First-principles data

Sc3MgN in No. 221
functional: r2SCAN
relative volume increase due to zero-point motion: 0.60 % of volume
equilibrium volume at 300 K: 18.56 Å³/atom
density at 300 K: 3.10 g/cm^3
static bulk modulus: 96 GPa
inverse compressibility at 0 K: 94 GPa
inverse compressibility at 300 K: 93 GPa

TaW in No. 227
functional: r2SCAN
relative volume increase due to zero-point motion: 0.18 % of volume
equilibrium volume at 300 K: 16.85 Å³/atom
density at 300 K: 17.97 g/cm^3
static bulk modulus: 258 GPa
inverse compressibility at 0 K: 256 GPa
inverse compressibility at 300 K: 253 GPa

FeB-type MnB in Pnma
functional: r2SCAN
relative volume increase due to zero-point motion: 0.90 % of volume
equilibrium volume at 300 K: 8.42 Å³/atom
density at 300 K: 6.48 g/cm^3
static bulk modulus: 261 GPa
inverse compressibility at 0 K: 251 GPa
inverse compressibility at 300 K: 248 GPa
measured: volume = 8.59 Å³/atom (300 K, diffraction), density = 6.45 g/cm³ (FeB type, directly measured, not X-ray, direct density measurement)